Q: What does r2SCAN+rVV10 give for Y2Ge (Cmcm, no. 63)?
A: The bulk modulus is 64 GPa.

Q: What does r2SCAN+rVV10 give for Ba2MgP2 (Ibam, no. 72)?
A: The bulk modulus is 45 GPa.

Task: estimate the DFT (PBEsol) result for ZrNiAuSi2 (I-4m2).
Answer: bulk modulus 172 GPa

Task: estimate the r2SCAN+rVV10 result for (C6H4O2)(C6I2F4) (P-1, no. 2).
Answer: bulk modulus 12 GPa

In experiments on TiBe12 (I4/mmm), the bulk modulus is 117 GPa.
Task: estimate the rVV10 result for TiBe12 (I4/mmm).
Answer: bulk modulus 131 GPa

Q: What does DFT (PBEsol) give for Cd2PtSSe2 (P-3m1)?
A: The bulk modulus is 84 GPa.

Task: estimate the r2SCAN+U result for NiTe6O13 (R-3, no. 148).
Answer: bulk modulus 50 GPa

Task: estimate the MACE-MPA-0 (machine-learned potential) result for Mg2SbAsTe4Br2 (Cm).
Answer: bulk modulus 15 GPa

Q: What does r2SCAN meta-GGA give for PdPt12In3 (P4/mmm, no. 123)?
A: The bulk modulus is 226 GPa.

When DyVO4 (I41/amd) is measured, the bulk modulus is 140 GPa (from the elastic constants).
Task: estimate the revTPSS result for dysprosium vanadate (I41/amd, no. 141).
Answer: bulk modulus 135 GPa

Task: estimate the r2SCAN meta-GGA result for W2CoIr5 (Amm2, no. 38).
Answer: bulk modulus 347 GPa

Task: estimate the r2SCAN meta-GGA result for Ca5Si3F (I4/mcm, no. 140).
Answer: bulk modulus 49 GPa

Q: What does r2SCAN meta-GGA give for Pd6InBi (P4/mmm, no. 123)?
A: The bulk modulus is 153 GPa.

Q: What does DFT (PBEsol) give for Y2Cd3Si2 (C2/m)?
A: The bulk modulus is 81 GPa.

Task: estimate the r2SCAN meta-GGA result for Mo2AlB2 (Pmmn, no. 59).
Answer: bulk modulus 256 GPa

Q: What does r2SCAN+rVV10 give for NH4Gd(C2O4)2·H2O (P2/c, no. 13)?
A: The bulk modulus is 30 GPa.